Computed values

Calculations on C2 Ge7 Si3 [P3m1] with DFT (LDA) yield a DOS within ~0.4 eV of E_F of 0.155 states/eV per atom. With DFT-r2SCAN, we obtain for a sodium substitutional on strontium in Hg3 Sr1 [P6_3/mmc] (1 of 6 replaced) a DOS within ~0.4 eV of E_F of 0.477 states/eV per atom. With r²SCAN+SOC, we obtain for a neutral hydrogen interstitial in As3 K2 Mo3 [P-6m2] (32-atom supercell) a DOS within ~0.4 eV of E_F of 0.432 states/eV per atom. With r²SCAN+SOC, we obtain for a neutral argon interstitial in Au2 Rh1 Y1 [P4/mmm] (32-atom supercell) a DOS within ~0.4 eV of E_F of 0.361 states/eV per atom. With BEEF-vdW, we obtain for Ga1 Mn2 V1 [Fm-3m] (remark: doubtful) a DOS within ~0.4 eV of E_F of 0.846 states/eV per atom, a spin polarization around the Fermi energy of -4.05 % and a maximum local spin moment of 2.845 μB. Measurements on Ga1 Mn2 V1 (Fm-3m) find an ordered moment of -1.28 μB (for Mn, 295 K, neutron diffraction at room temperature).